DFT results

Calculations on Ruddlesden–Popper Ba3Zr2O7 with the RPA on formation and cohesion (on r²SCAN's orbitals) (remark: from hcp Zr) yield a formation energy by the RPA of -3.48 eV per atom.
With the RPA on formation and cohesion (on r²SCAN's orbitals), we obtain for zinc-blende cadmium sulfide a formation energy by the RPA of -0.78 eV per atom and a cohesive energy by the RPA of 2.65 eV per atom. In the lab, it shows a formation enthalpy of -147.6 kJ/mol (powder, 298 K, oxide melt drop solution calorimetry). In the lab, CdS (P63mc) shows a cohesive energy of 128 kcal/mol.
Calculations on ZrTi2Ni (#63) with the RPA on formation and cohesion (on r²SCAN's orbitals) (remark: from hcp Zr and hcp Ti) yield a formation energy by the RPA of -0.18 eV per atom.
Calculations on As4S5 (P21/m) with the RPA on formation and cohesion (on r²SCAN's orbitals) yield a formation energy by the RPA of -0.18 eV per atom.
Calculations on ScNi2Al (#225) with the RPA on formation and cohesion (on r²SCAN's orbitals) yield a formation energy by the RPA of -0.61 eV per atom and a cohesive energy by the RPA of 4.52 eV per atom.